First-principles data

[GW (G₀W₀@r2SCAN)] PbCdSe2 in R-3m, +2% uniaxial strain along [0001], other dimensions held: calculated direct band gap = 1.384 eV
[DD-RSH-CAM] MgHgSn2P4 in I-4, +1.6% uniaxial strain along [001], other dimensions held: calculated direct band gap = 1.180 eV
[r²SCAN] Cs5AuI4 in I4/mmm: calculated direct band gap = 3.219 eV
[HSE06] Sr3V2O8 in R-3m, +0.75% uniaxial strain along [1-100]: calculated direct band gap = 5.424 eV [measured: unstrained Sr3V2O8 (R-3m): band gap 3.45 eV (powder, 295 K, UV-visible diffuse reflectance)]
[ωB97X] orthorhombic Rb₂AgAuCl₅F in Fmm2, keeping the Cs₂AgAuCl₅F lattice: calculated direct band gap = 6.615 eV
[GW (G₀W₀@r2SCAN)] Ag2CdGeTe2Se2 in C2, +0.75% biaxial strain in the (100) plane: calculated direct band gap = 0.589 eV
[LDA] monoclinic MgCdZn₂S₄ in Cm: calculated direct band gap = 1.686 eV
[r²SCAN] rhombohedral In₄AlAs₄Sb in R3m, keeping the In₄AlP₄Sb lattice (remark: doubtful: the gap is so narrow that the bands may be crossed or inverted): calculated direct band gap = 0.028 eV
[HSE06+D3] HP1-SiS₂ in P2₁/c, P = 4 GPa: calculated direct band gap = 3.732 eV
[HSE06] monoclinic PdSeO₃ in P2₁/m, (001) biaxial strain, ε = -2.4%: calculated direct band gap = 3.039 eV
[evGW0@PBEsol] In7GaSe4S4 in P3m1: calculated direct band gap = 1.401 eV
[HSE06] monoclinic Ca₆S₅Se in C2/m: calculated direct band gap = 3.974 eV
[optB88-vdW] orthorhombic ZnSiSb₂ in Pna2₁: calculated direct band gap = 0.525 eV
[HSEsol] monoclinic BaSrPb₄As₄ in P2/m (remark: doubtful: the gap is so narrow that the bands may be crossed or inverted): calculated direct band gap = 0.067 eV
[HSE06] orthorhombic Sc₂GaN₃ in Immm: calculated direct band gap = 2.893 eV
[evGW0@r2SCAN] trigonal NaGaS₂ in P-3m1: calculated direct band gap = 3.533 eV
[HSE06] orthorhombic GeO₂ in Ima2, uniaxially strained by +2% along [100]: calculated direct band gap = 5.777 eV [measured: unstrained GeO2 (rutile, P42/mnm): band gap 4.68 eV]
[HSE06] rhombohedral YScIn₂N₄ in R3m, uniaxially strained by -3% along [0001]: calculated direct band gap = 2.672 eV
[N12-SX] alpha-GaN, uniaxially strained by -1.2% along [1-100]: calculated direct band gap = 3.426 eV [measured: unstrained GaN (2H, P63mc): band gap 3.39 eV (direct)]
[HSE06] tetragonal InAl₂NP₂ in I-4m2, uniaxially strained by -3% along [001]: calculated direct band gap = 1.330 eV
[HSE06] rock-salt CdS in Fm-3m, (001) biaxial strain, ε = +2%: calculated direct band gap = 2.355 eV [measured: unstrained CdS (P63mc): band gap 2.5 eV]
[HSE06] monoclinic ZnSnHg₄S₂Se₄ in Cm: calculated direct band gap = 1.346 eV
[HSE06] orthorhombic Ga₂In₂B₂AsSb₅ in Pmm2, P = 3 GPa: calculated direct band gap = 0.525 eV
[PBEsol0] trigonal CsRb₂I₃ in P-3m1: calculated direct band gap = 5.501 eV, G_VRH = 5.14 GPa, Young's modulus (Voigt–Reuss–Hill average) = 13.33 GPa, C11 = 17.43 GPa, C12 = 5.98 GPa, C13 = 9.14 GPa
[r2SCAN0] trigonal Ga₂AlSb₃ in P3m1: calculated direct band gap = 1.738 eV
[MS2] trigonal TiSn₂S₆ in P-31m: calculated direct band gap = 0.642 eV
[HISS] monoclinic Ra₂SrCaBr₈ in C2/m, uniaxially strained by +1% along [010]: calculated direct band gap = 5.856 eV, strain energy per atom = 0.171 meV atom⁻¹, uniaxial stress (+ tensile, − compressive) = 0.156 GPa
[HISS+SOC] Cd2ZnSeTe2 in Imm2: calculated direct band gap = 1.565 eV
[HSE06] trigonal Ba₂CaSb₂ in P-3m1: calculated direct band gap = 0.991 eV, reciprocal of the direction-averaged inverse hole effective mass = 0.316 m₀
[LC-ωPBE] orthorhombic Sc₂S₃ in Fddd, uniaxial [001] strain of +1.6%, laterally clamped: calculated direct band gap = 6.803 eV [measured: unstrained Sc2S3 (Fddd): band gap 2.8 eV]
[HSEsol] rhombohedral GaSiP in R3m: calculated direct band gap = 2.063 eV, reciprocal of the direction-averaged inverse hole effective mass = 0.274 m₀
[PBEsol] CdHgO2 in P63/mmc (remark: doubtful: two programs disagree under PBEsol): calculated direct band gap = 0.439 eV